First-principles data

PET-OMat-S (machine-learned potential) predicts that AlB$_3$N$_4$ [#215] has a mean atomic volume of 7.1 A^3/atom.
r²SCAN+U predicts that MnThF6 [Pmn21] has a highest magnetic moment on any atom of 4.29 Bohr magnetons, a saturation magnetization of 0.00 T and an E(lowest non-FM order) − E(FM) of -5 meV per magnetic atom.
r²SCAN+rVV10 predicts that Cs4HgTe2 [P3m1] has a mass per unit volume of 4.29 g/cc, a formation energy with respect to competing phases of 115 meV atom⁻¹ and an atomisation energy per atom of 2.23 eV atom⁻¹.
r2SCAN gives TiMnAs$_2$ [#164] a mean atomic volume of 17.4 A^3/atom.
PBEsol+DMFT at 600 K with a fixed double counting, paramagnetic predicts that Fe$_9$S$_8$ [#225] (double counting: fixed, kelvin: 600) has a DMFT-calculated electronic gap of the paramagnet of 0.0 eV, a DMFT long-time local moment along one axis in the paramagnetic state, maximum over sites of 2.6 Bohr magnetons and a largest equal-time local moment ⟨m_z²⟩^(1/2) from dynamical mean-field theory (DMFT) of 2.82 Bohr magnetons.
PBE predicts that LaHfSbO$_6$ [#149] has a net magnetic moment μ of 0.00 μ_B/atom.
HSEsol gives the (11-20) surface of In3PAs2 [P3m1] (6.4 Å film) a calculated band gap of 0.96 eV. Experiment gives bulk In3PAs2 (alloy, F-43m) a band gap of 0.7 eV (0 K, transmission edge and photoluminescence).
r²SCAN+rVV10 gives AlGe$_{14}$VO$_{32}$ [#65] a heat of formation of -2.02 eV atom⁻¹.
r²SCAN+rVV10 predicts that LiLuMgTe$_3$ [#160] has a mass per unit volume of 5.56 g/cc, a formation energy with respect to competing phases of 33 meV atom⁻¹ and an atomisation energy per atom of 3.87 eV atom⁻¹.
vdW-DF-cx gives SrCa$_2$Se$_2$S [#107] a mass per unit volume of 3.79 g/cc.
r²SCAN+rVV10 gives NaSrAs [#189] a lowest zone-center optical phonon frequency of 90 cm^-1 and a frequency of the highest phonon mode of 221 cm^-1.
r2SCAN gives GdPtSi [Pnma] a net magnetic moment μ of 0.00 μ_B/atom.
PBEsol gives beryllium [#194] a unit-cell edge length a of 2.255 Å, a cell parameter along the c axis of 3.568 Å, a mass per unit volume of 1.905 g/cc, a nearest-neighbor distance averaged over all atoms of 2.208 Å and an average distance from Be to its 12 nearest neighbors of 2.232 Å. Measurements on it find a = 2.285, c = 3.583 Å (hcp) and a density of 1850 kg/m³ (at STP).
r²SCAN+rVV10 predicts that Tl2FeGaSe4 [P-4m2] (remark: or more) has a hole effective mass in the heaviest direction of 50 m_e.
LAK predicts that TiWAl$_6$ [#12] (remark: doubtful: it includes the strain energy of another functional's geometry) has a heat of formation of -0.32 eV atom⁻¹.
SevenNet-l3i5 (machine-learned potential) predicts that HfNbC2 [P-3m1] has a B$_0$ of 258 GPa.
r²SCAN+rVV10 gives Rb$_9$Mn$_2$Se$_4$Br$_5$ [#139] a highest magnetic moment on any atom of 4.24 Bohr magnetons, a saturation magnetization of 0.00 T and an E(lowest non-FM order) − E(FM) of -114 meV per magnetic atom.
r2SCAN gives Cs2KP7 [P1] a mass per unit volume of 2.57 g/cc, a formation energy with respect to competing phases of 31 meV atom⁻¹ and an atomisation energy per atom of 3.10 eV atom⁻¹.
HSE (33% exact exchange) defect energies in mass action predicts that CdTe containing 10^16.8 P atoms/cm³, grown at 485 °C and anion richness 0.42 (0 = anion-poor, 1 = anion-rich) (remark: in holes, at the solubility limit) has a log10 of the doping limit per cubic centimeter of 16.48.
PBEsol with the coupling to phonons gives YbBi2 [Cmcm] a Sommerfeld coefficient of 5.33 mJ/(mol K²).
PBE gives NaCr$_2$O$_4$ [#12] a mass per unit volume of 3.87 g/cc, a formation energy with respect to competing phases of 29 meV atom⁻¹, an atomisation energy per atom of 5.05 eV atom⁻¹ and an electronic DOS g(E$_F$) of 0.60 per eV per atom.
DD-r²SCANH predicts that ScAlCO [P63mc] has a calculated band gap of 2.39 eV.
r2SCAN predicts that Cu9Al16 [Fm-3m] has a mass per unit volume of 4.37 g/cc, a formation energy with respect to competing phases of 2 meV atom⁻¹, an atomisation energy per atom of 3.91 eV atom⁻¹ and an electronic DOS g(E$_F$) of 0.25 per eV per atom.
r²SCAN+U predicts that KTlMnCl$_6$ [#146] has a net magnetic moment μ of 0.00 μ_B/atom.